First-principles data

Crystal & Space group & Case & Theory & Result & measured \\
\hline
TaI4 & C2/m & - & r2SCAN+rVV10 & volume per atom 36.1 Å³/atom & - \\
rock-salt CaTe & Fm-3m & +2% biaxial strain in the (001) plane, other dimensions held & GW (G0W0@PBE) & computed bandgap 2.89 eV & unstrained CaTe (Fm-3m): optical gap 4.1 eV \\